first-order quasi-harmonic phonons in HSE06 (with r2SCAN's k-mesh correction) run on defect chalcopyrite ZnGa2S4 finished: Reuss bulk modulus BR at room temperature (HSE06) = 46.2 GPa, mean linear thermal expansion coefficient from 300 to 1000 K calculated with HSE06 = 8.7 10⁻⁶/K, average linear thermal expansion coefficient at room temperature (HSE06) = 7.8 10⁻⁶/K, mode-averaged Gruneisen parameter ⟨γ⟩ from HSE06 at room temperature = 0.64, isobaric molar heat capacity at room temperature using the HSE06 hybrid functional = 156.1 J/(mol K), HSE06 thermal pressure coefficient at room temperature = 1.10 MPa/K; vs measured: ZnGa2S4 (phase not stated): heat capacity 164.6 J/(mol K) (300 K, smoothed values)
harmonic phonons in HSE06 (as a correction to r2SCAN's) run on TiGeO4 (space group Cmmm, No. 65) finished: vibrational contribution to the entropy at T = 298 K at the HSE06 level = 87.6 J/(mol K), heat capacity at 298 K in the harmonic approximation (HSE06) = 105.6 J/(mol K), first phononic band gap edge ratio ω_top/ω_bottom from HSE06 (1 when there is no gap) = 1, ω_max(Γ) (HSE06, no LO-TO splitting) = 841 cm^-1, frequency of the most unstable phonon mode in HSE06 (negative, or 0 if all modes are stable) = 0 cm^-1, wavenumber of the lowest-lying q = 0 optical phonon at the HSE06 level (negative for an unstable mode) = 123 cm^-1
r²SCAN run on Sc3TiCu4 (space group P4/mmm) finished: distance to the convex hull = 29 meV/atom, cohesive energy Ec = 4.25 eV/atom, total density of states (TDOS) at EF = 0.61 per eV per atom, bare linear specific-heat coefficient γb = 11.60 mJ/(mol K²), ρ = 5.57 g/cm³
r²SCAN run on Sr2Mg2Zn15 (space group R-3m, No. 166) finished: distance to the convex hull = 36 meV/atom, cohesive energy Ec = 1.72 eV/atom, total density of states (TDOS) at EF = 0.37 per eV per atom, bare linear specific-heat coefficient γb = 16.5 mJ/(mol K²), ρ = 6.14 g/cm³
r2SCAN+rVV10 run on rock-salt YSb finished: distance to the convex hull = 0.0 meV/atom, cohesive energy Ec = 4.97 eV/atom, total density of states (TDOS) at EF = 0.11 per eV per atom, bare linear specific-heat coefficient γb = 0.52 mJ/(mol K²), ρ = 5.92 g/cm³, formation energy per atom including spin-orbit coupling = -1.408 eV/atom; vs measured: cohesive energy 911 kJ/mol (heats of formation), density 5.97 g/cm³ (cubic), formation enthalpy -249.3 kJ/mol, or -1.292 eV/atom (powder, high-temperature direct synthesis calorimetry)
r2SCAN, harmonic, at constant volume run on MnGa2 (space group P4/mmm, No. 123) finished: harmonic vibrational heat capacity at 298 K calculated with r2SCAN = 71.1 J/(mol K)
r2SCAN+rVV10 run on amorphous Si75N25 at 2.549 g/cm³ (remark: a learned potential made the glass) finished: vibrational contribution to the entropy at room temperature = 1.94 k_B per atom, phonon zero-point energy = 79.9 meV/atom
r²SCAN run on VNiAs2 (space group Pnma) finished: distance to the convex hull = 68 meV/atom, cohesive energy Ec = 4.18 eV/atom, total density of states (TDOS) at EF = 0.41 per eV per atom, bare linear specific-heat coefficient γb = 3.88 mJ/(mol K²), ρ = 7.65 g/cm³
r²SCAN run on CuSn with 1/10 of the Cu sublattice occupied by Co and 5/10 of the Sn sublattice by Al (remark: it fails the test of stability) finished: excess volume relative to the pure elements = -2.59 %, ΔfH = -0.0391 eV/atom, E_hull (compound itself excluded from the hull) = 0.1645 eV/atom
r²SCAN run on La2AgAl3 (space group Cm, No. 8) finished: distance to the convex hull = 13 meV/atom, cohesive energy Ec = 4.06 eV/atom, total density of states (TDOS) at EF = 0.34 per eV per atom, bare linear specific-heat coefficient γb = 4.86 mJ/(mol K²), ρ = 5.38 g/cm³
r²SCAN run on amorphous Ni61Ta29Si10 (remark: a learned potential made the glass) finished: total density of states (TDOS) at EF = 0.69 per eV per atom, γ_band = 1.9 ×10⁻⁴ k_B/K per atom
PBEsol+DMFT run on HfFeIrGa (space group F-43m, No. 216) finished: γ = 1.404 mJ/(mol K²)
r2SCAN+U run on Ca2Mo3O8 (space group P-1, No. 2) finished: constant-volume heat capacity (Cv, 50 K) = 31 J/(mol K), constant-volume heat capacity (Cv, 100 K) = 95 J/(mol K), constant-volume heat capacity (Cv, 200 K) = 196 J/(mol K), constant-volume heat capacity (Cv, 298 K) = 250 J/(mol K), constant-volume heat capacity (Cv, 600 K) = 302 J/(mol K), constant-volume heat capacity (Cv, 1000 K) = 316 J/(mol K)
r²SCAN run on Sc3PtSi3 (space group C2/m) finished: distance to the convex hull = 27 meV/atom, cohesive energy Ec = 5.57 eV/atom, total density of states (TDOS) at EF = 0.41 per eV per atom, bare linear specific-heat coefficient γb = 6.72 mJ/(mol K²), ρ = 5.60 g/cm³, formation energy per atom including spin-orbit coupling = -1.026 eV/atom
PBEsol+DMFT run on NiPt(001) (space group I41/amd, No. 141), 3.8-Å-thick slab finished: γ = 25.96 mJ/(mol K²)
r2SCAN+rVV10 run on RhS2O6F2 (space group P-1, No. 2) finished: vibrational entropy at 50 K = 28 J/(mol K), vibrational entropy at 100 K = 73 J/(mol K), vibrational entropy at 200 K = 152 J/(mol K), vibrational entropy at 298 K = 217 J/(mol K), vibrational entropy at 600 K = 363 J/(mol K), vibrational entropy at 1000 K = 490 J/(mol K)
r²SCAN run on Hf2TiCo2Si3 (space group Cmcm, No. 63) finished: distance to the convex hull = 23 meV/atom, cohesive energy Ec = 5.90 eV/atom, total density of states (TDOS) at EF = 0.57 per eV per atom, bare linear specific-heat coefficient γb = 10.80 mJ/(mol K²), ρ = 8.65 g/cm³, formation energy per atom including spin-orbit coupling = -0.791 eV/atom
r²SCAN run on AuZnAl (space group Fddd, No. 70) finished: distance to the convex hull = 33 meV/atom, cohesive energy Ec = 3.14 eV/atom, total density of states (TDOS) at EF = 0.31 per eV per atom, bare linear specific-heat coefficient γb = 2.16 mJ/(mol K²), ρ = 8.83 g/cm³, formation energy per atom including spin-orbit coupling = -0.345 eV/atom
r2SCAN+U run on BiCrO3 (space group C2/c, No. 15) finished: vibrational entropy at 50 K = 10.0 J/(mol K), vibrational entropy at 100 K = 30.5 J/(mol K), vibrational entropy at 200 K = 72.0 J/(mol K), vibrational entropy at 298 K = 108.0 J/(mol K), vibrational entropy at 600 K = 184.5 J/(mol K), vibrational entropy at 1000 K = 245.5 J/(mol K)
r2SCAN+rVV10 run on TcBr3 (space group Pmmn, No. 59) finished: vibrational entropy at 50 K = 27.2 J/(mol K), vibrational entropy at 100 K = 64.8 J/(mol K), vibrational entropy at 200 K = 120.8 J/(mol K), vibrational entropy at 298 K = 158.0 J/(mol K), vibrational entropy at 600 K = 226.0 J/(mol K), vibrational entropy at 1000 K = 276.4 J/(mol K)
r²SCAN run on CaLa4Mg5 (space group P4/mmm, No. 123) finished: distance to the convex hull = 7 meV/atom, cohesive energy Ec = 2.75 eV/atom, total density of states (TDOS) at EF = 0.81 per eV per atom, bare linear specific-heat coefficient γb = 19.0 mJ/(mol K²), ρ = 3.77 g/cm³
r²SCAN run on ReOs7 (space group P-6m2, No. 187) finished: mean coefficient of linear thermal expansion at room temperature = 4.779 10⁻⁶/K, heat-capacity-weighted average of the mode Grüneisen parameters at room temperature = 2.195, Cp at room temperature = 193.84 J/(mol K), entropy at 298.15 K = 257.76 J/(mol K)
PBEsol+DMFT run on B2 SmRh finished: γ = 4.240 mJ/(mol K²)
r²SCAN run on ScGa (space group Cmmm, No. 65) finished: distance to the convex hull = 36 meV/atom, cohesive energy Ec = 4.08 eV/atom, total density of states (TDOS) at EF = 0.44 per eV per atom, bare linear specific-heat coefficient γb = 2.06 mJ/(mol K²), ρ = 5.12 g/cm³
harmonic phonons (r2SCAN+U, with PBEsol+U's Born charges) run on TiO (space group P63/mmc, No. 194) finished: largest imaginary phonon frequency (r2SCAN+U, reported as negative, 0 if none) = 0 cm^-1, maximum phonon frequency (r2SCAN+U) = 660 cm^-1, mean phonon wavenumber at the r²SCAN+U level = 352 cm^-1, high-to-low edge ratio of the lowest vibrational band gap in r2SCAN with a Hubbard U correction (1 if no gap exists) = 1, E_ZPE (r²SCAN+U) = 65.5 meV/atom, r2SCAN+U vibrational entropy S_vib at 298 K = 32.0 J/(mol K); vs measured: TiO (phase not stated): standard entropy 8.31 cal/(mol K) (298 K, low-temperature calorimetry)
PET-OMAD-S (machine-learned potential) run on CdGaSbS (space group R3m, No. 160) finished: entropy at 298.15 K = 150.76 J/(mol K)
PBEsol+DMFT run on HfTiNbN3 (space group I4mm, No. 107), at 3 GPa finished: γ = 5.280 mJ/(mol K²)
PET-OMAD-S (machine-learned potential) run on Y6Al2N (space group Fm-3m, No. 225) finished: minimum optical phonon frequency ω_min at the Γ point (imaginary modes negative) = 43.29 cm^-1, mean coefficient of linear thermal expansion at room temperature = 10.35 10⁻⁶/K, heat-capacity-weighted average of the mode Grüneisen parameters at room temperature = 1.211, Cp at room temperature = 211.86 J/(mol K), entropy at 298.15 K = 304.11 J/(mol K)
r²SCAN run on amorphous Ni68Si27Ta5 (remark: a learned potential made the glass) finished: vibrational contribution to the entropy at room temperature = 3.36 k_B per atom, phonon zero-point energy = 41.9 meV/atom
PBEsol+DMFT run on Co2Pd (space group P-62m, No. 189) finished: γ = 73.29 mJ/(mol K²)
r2SCAN+rVV10 run on Bi3AsTe6 (space group R3m, No. 160) finished: vibrational entropy at 50 K = 109 J/(mol K), vibrational entropy at 100 K = 240 J/(mol K), vibrational entropy at 200 K = 401 J/(mol K), vibrational entropy at 298 K = 498 J/(mol K), vibrational entropy at 600 K = 671 J/(mol K), vibrational entropy at 1000 K = 798 J/(mol K)
r²SCAN run on Ca3Rh(CN)3 (space group P63/m, No. 176) finished: constant-volume heat capacity (Cv, 50 K) = 40 J/(mol K), constant-volume heat capacity (Cv, 100 K) = 95 J/(mol K), constant-volume heat capacity (Cv, 200 K) = 157 J/(mol K), constant-volume heat capacity (Cv, 298 K) = 186 J/(mol K), constant-volume heat capacity (Cv, 600 K) = 220 J/(mol K), constant-volume heat capacity (Cv, 1000 K) = 235 J/(mol K)